Computed values

1. magnesium cadmium yttrium silicide (MgCdY6Si4) (P4/mmm): LDA (remark: doubtful: it includes the strain energy of another functional's geometry) ΔEf -0.5 eV/atom
2. Pt4CoRuCu8 intermetallic (P2/m): SOGGA magnetic moment per atom 0.1 μ_B/atom
3. magnesium cadmium sulfide (Mg2Cd3S5) (R-3m), on the lattice of Mg2Pb3S5: HSE calculated Eg^dir 1.768 eV
4. Sc3ZrS4 (P2/c): r²SCAN avg. Bader vol. (Sc) 10.7 Å3, avg. Bader vol. (Zr) 14.5 Å3, avg. Bader vol. (S) 23.9 Å3
5. Ba2Ag5Ga5 intermetallic (Amm2): r²SCAN volume 22 Å3/atom
6. Mg6CdZnO8 (P4/mmm), at 600 K: r²SCAN frequency ω at which the normalized cumulative κL reaches 50% 65 cm-1, frequency ω at which the normalized cumulative κL reaches 90% 295 cm-1
7. Cu2ZnSnTeSe3 (Cm): the study of doping limits (r²SCAN, against HSE06's band edges) CBM energy minus n-type Fermi-level pinning energy 0.19 eV, lowest Fermi level attainable by p-type doping, referenced to the VBM -0.09 eV
8. Y3Zn4Ga4 (Immm): r²SCAN number of electrons in occupied 4p states per Ga atom 3.0, band center ε_4p − EF of occupied Ga states -2.54 eV
9. SrV2O4 (Pmmn): r²SCAN+U elastic stiffness constant C11 259 GPa, elastic stiffness constant C12 52.7 GPa, elastic stiffness constant C13 74.6 GPa, elastic stiffness constant C22 261 GPa, elastic stiffness constant C23 71.3 GPa, elastic stiffness constant C33 221 GPa
10. RbAuBr2Cl2 (C2/c): r²SCAN + spin-orbit coupling magnitude of the valence-band spin splitting 0.00 meV, linear spin-splitting coefficient for holes 0.00 eV Å, energy separation of the spin-split conduction bands 0.00 meV, CB spin-splitting coefficient α 0.00 eV Å
11. CaNi2Al2 (P4/nmm): r²SCAN plasma frequency 4.91 eV, √⟨v_F²⟩ 5.30 ×10⁵ m/s, resistivity–mean free path product (ρλ) 11.4 ×10⁻¹⁶ Ω m², lowest plasma frequency ωp 3.88 eV, largest intraband plasma frequency 5.35 eV, product of resistivity and electron mean free path along the most favourable axis 9.32 ×10⁻¹⁶ Ω m²
12. cadmium tin fluoride (CdSnF6) (P312): GGA-PBEsol volume 15 Å3/atom; vs expt.: CdSnF6 (R-3): volume = 15.06 Å³/atom (diffraction)
13. DyAsSe (Pnma), at 600 K: r²SCAN (remark: metallic, and in good metals electrons carry most of the heat; the lattice part leaves out scattering by electrons, so may be too high) single-grain lattice thermal conductivity κl (a axis, 100 nm grain) 1.1 W m-1 K-1, b-axis lattice thermal conductivity of a single 100 nm grain 3.3 W m-1 K-1, intragrain lattice thermal conductivity along c for a grain size of 100 nm 2.8 W m-1 K-1
14. strontium indium arsenide (SrIn2As2) (P6_3/mmc): r²SCAN+rVV10 barycentre of the filled part of the As 4p band referenced to the valence band edge Ev -2.99 eV
15. T2-MgAl2C2: HSE calculated direct gap Eg^dir 3.84 eV
16. Ba3Mg2Bi4 intermetallic (C2/m): HSE size of the largest magnetic moment inside any bismuth atomic sphere 0.21 μ_B
17. LaBrI2 (Cmcm), +1.5% biaxial strain in the (010) plane: rVV10 softest optical mode frequency at q = 0 (negative if unstable) 46.76 cm-1
18. MgTaCu2 (Fm-3m): BEEF-vdW softest optical mode frequency at q = 0 (negative if unstable) 142.1 cm-1
19. BaCu2O2 (I41/amd), Ba on Cu's site: HSE (remark: further charges may be stable) trap level Et − Ev (0/+) 2.56 eV, trap depth Ec − Et (0/+) 0.02 eV
20. Cl in an interstitial site at the interface between PtSi(110) and the Si(111) substrate, 1.3×10¹⁴ per cm²: HSE (remark: another sort of site lies lower; a lone dopant may differ; an idealized interface; the same calculation in r2SCAN failed its lab check) ΦBn 0.56 eV, Schottky barrier height to p-type material, φBp 0.59 eV
21. NbCo2Ir intermetallic (P4/mmm): r²SCAN + spin-orbit coupling orbital moment of Co for c-axis magnetisation 0.035 μ_B, m_orb(Nb) for M ∥ a -0.007 μ_B, m_orb(Co) for M ∥ a 0.047 μ_B
22. manganese cobalt aluminum silicide (Mn2Co4AlSi) (R-3m), double counting: fixed, bands: r2scan, kelvin: 600: r²SCAN+DMFT at 600 K with a fixed double counting, paramagnetic, with an assumed rate for phonons DMFT-calculated specific electrical resistance at 600 K 195 micro-ohm cm, DMFT thermopower in the paramagnetic state at 600 K -4 μV/K
23. tetragonal KrF2(101)/rhombohedral Al2O3(01-12) heterostructure: r²SCAN+rVV10 with HSE06 band edges VBO (film − the substrate) -0.72 eV, CBO (film − the substrate) -4.27 eV
24. BaCuTe2O7 (Ama2), at 300 K: r²SCAN single-grain lattice thermal conductivity κl (a axis, 100 nm grain) 4.9 W m-1 K-1, b-axis lattice thermal conductivity of a single 100 nm grain 1.1 W m-1 K-1, intragrain lattice thermal conductivity along c for a grain size of 100 nm 3.2 W m-1 K-1
25. (100)-oriented Mg16Sn8Ge8AsN31 surface (P1): r²SCAN (remark: may be polar) surface energy γ 1.6 J/m2
26. MgSc2S4 thiospinel, neutral S vacancy (V_{S}), S-rich: r²SCAN ΔEf without atomic relaxation 4.89 eV, change in total magnetic moment 0.0 μ_B
27. ZrTaMn2 intermetallic (P4/mmm): r²SCAN Zr spin moment magnitude (with SOC) 0.16 μ_B, Ta spin moment magnitude (with SOC) 0.20 μ_B, Mn spin moment magnitude (with SOC) 0.57 μ_B, total spin magnetic moment with spin-orbit coupling 0.56 μB per formula unit
28. C15H14O2S (P-1): r²SCAN+rVV10 shifted to the HSE06 gap calculated offset of the absorption onset above the band gap 0.03 eV, photon energy hν at the 10 per micron onset of direct absorption 3.02 eV, direct contribution to the absorption coefficient at 589 nm 0.00 per μm, maximum theoretical PV efficiency for a 0.5-micrometer-thick absorber (direct absorption only) 7.4 %
29. Ga4AlSb5 (R3m), Nd on Ga's site, site 3a at 0 0 0.2, in the growth that favours it most: r²SCAN+rVV10 with HSE06 band edges formation energy ΔEf with the Fermi level at the center of the bandgap 2.44 eV
30. strontium hafnium nitride (SrHfN2) (P4/nmm): r²SCAN highest phonon frequency ω_max 791 cm-1, maximum ωLO(Γ) 775 cm-1, average phonon frequency 302 cm-1, Debye temperature from the first moment of the phonon density of states 580 K, maximum phonon gap 0 cm-1, ZPVE 56.2 meV per atom
31. sodium silver protactinium sulfide (Na2AgPaS4) (P2/m): r²SCAN effective electron mass in the b direction 4.0 m0, [101]-direction electron mass 10 m0
32. bismuth niobium oxide (BiNbO4) (I4_1/a): r²SCAN ΔEf -2.3 eV/atom